USn3 (P4/mmm, #123) by TM -> density of states within about 0.4 eV of the Fermi level 1.073 states/eV per atom, largest spin moment on one atom 2.118 μB
C12H11N3 (P21) by r²SCAN+rVV10 -> mean Bader basin volume (C) 11.0 Å³, mean Bader basin volume (H) 6.3 Å³, mean Bader basin volume (N) 12.1 Å³
cubic BeS(110) with an orthorhombic P2O5(100) overlayer by r²SCAN+rVV10 with HSE06 band edges -> valence offset (film less substrate) -5.07 eV, conduction offset (film less substrate) -1.54 eV
Zr2Ni2AlSb (I-42d, #122) by r²SCAN + spin-orbit coupling (remark: The undoped crystal's own electrons and holes change the coefficient by 10 μV/K or more up to 10¹⁹ per cm³ at 600 K and up to 10²⁰ at 900 K, and the second set's often at heavier doping and lower temperature too. Those values, of which some even have their sign reversed, hang on the gap, and on giving electrons and holes the same relaxation time. HSE06 gives these bands a gap of 0.71 eV) -> undoped conductivity over relaxation time (600 K) 0.026 ×10¹⁸ per Ω m s, undoped conductivity over relaxation time (900 K) 0.44 ×10¹⁸ per Ω m s
Mn3Cr3O8 (C2/m, #12), 600 K by r²SCAN+U -> lattice thermal conductivity within one 100 nm grain (a) 6.2 W/(m K), lattice thermal conductivity within one 100 nm grain (b) 6.7 W/(m K), lattice thermal conductivity within one 100 nm grain (c) 6.8 W/(m K)
tetragonal scheelite BiVO4 (I41/a), +1.5% biaxial strain in the (110) plane by r2SCAN meta-GGA (remark: without LO-TO splitting) -> highest zone-center phonon 826 cm-1 [observed: unstrained BiVO4 (C2/c): highest zone-centre phonon = 831 cm⁻¹ (295 K, Raman scattering)]
TiPd3Sn (Cmcm, #63) by r2SCAN meta-GGA -> absorption of a small sphere in water (400 to 700 nm) 11 μm²/μm³, absorption of a small sphere in water (700 to 1350 nm) 5.1 μm²/μm³
Mg2TaN3 (C2/c, #15), +1.5% [010] uniaxial strain, lateral dimensions fixed by r2SCAN meta-GGA -> calculated band gap 2.0 eV
CuH2N (P-42_1m, #113) by rVV10 -> formation energy 0.2 eV/atom
Ba2RuAlO6 (R-3m, #166) by HSE06 hybrid DFT (remark: not the ground state) -> calculated widest gap near the Fermi level 2.012 eV, calculated gap between filled and empty levels 2.012 eV, largest spin moment on one atom 1.799 μB
Rb3NaCr2O8 (P-3m1, #164), (0001) slab, ISPIN = 1 by r2SCAN meta-GGA -> surface energy 0.3 J/m2
ZrTaFe (Imma, #74) by r2SCAN meta-GGA -> electrons per atom (filled shells, Zr 4d) 3.1, band centre from the Fermi level (filled shells, Zr 4d) -1.75 eV, electrons per atom (filled shells, Ta 5d) 4.2, band centre from the Fermi level (filled shells, Ta 5d) -2.07 eV, electrons per atom (filled shells, Fe 3d) 6.7, band centre from the Fermi level (filled shells, Fe 3d) -2.40 eV
Mn4CuTe8 (F-43m, #216) by r2SCAN meta-GGA -> formation energy -0.4 eV/atom
Ba2BN2F (Pnma), Si on B's site, in the growth that favours it most by r²SCAN with HSE06 band edges -> formation energy with Fermi level in mid gap 2.58 eV
C2H6NI2 (P-1, #2) by r²SCAN+rVV10 -> bulk over shear modulus 2.52, longitudinal sound speed 2.60 km/s, transverse sound speed 1.33 km/s, mean sound speed 1.49 km/s, Debye temperature 183 K, minimum lattice thermal conductivity 0.50 W/(m K)
HfIr4Zn2Sn (P4/mmm, #123) by r2SCAN meta-GGA -> bulk modulus 225 GPa